With r2SCAN, we obtain for CuZn2GaTe4 (I-42m) a V/N of 27.9 A^3/atom.

With r2SCAN, we obtain for orthorhombic Co3B2 (Cmmm) a V/N of 8.5 A^3/atom.

With r²SCAN+D3(BJ), we obtain for orthorhombic SmYO2Br2 (Imma) (biaxially strained by +0.5% in the (001) plane) a V/N of 20.3 A^3/atom.

With PBEsol, we obtain for trigonal AlBP2 (P3m1) (under 2.5 GPa) a V/N of 15.4 A^3/atom.

Calculations on tetragonal InAl4Sb2As3 (I-4m2) with HSE06 yield a V/N of 26.5 A^3/atom.

With r2SCAN, we obtain for orthorhombic IrPdO4 (Cmmm) (biaxially strained by +2.25% in the (001) plane) a V/N of 11.1 A^3/atom.

Calculations on triclinic C16H20MnN10O4S2 (P-1) with r²SCAN+rVV10 yield a V/N of 10.1 A^3/atom.

With r²SCAN+rVV10, we obtain for monoclinic Zn3AsICl2 (Pm) a V/N of 26.6 A^3/atom.

Calculations on Br (C2/m) (at 6 GPa) with vdW-DF3-opt1 yield a V/N of 24.7 A^3/atom. Measurements on Br (Cmce) at ambient pressure find a volume of 32.99 Å³/atom (170 K, diffraction).

Calculations on zinc-blende cadmium sulphide (F-43m) (uniaxially strained by -2% along [001]) with PET-OMAD-S (machine-learned potential) yield a V/N of 24.7 A^3/atom. In the lab, unstrained CdS (F-43m) shows a volume of 24.81 Å³/atom (diffraction).

With PBEsol, we obtain for trigonal B3P2As (P3m1) a V/N of 12.2 A^3/atom.

Calculations on B19 MoIr (Pmma) with HSEsol+SOC yield a V/N of 14.3 A^3/atom. Experiment gives it a volume of 14.64 Å³/atom (diffraction).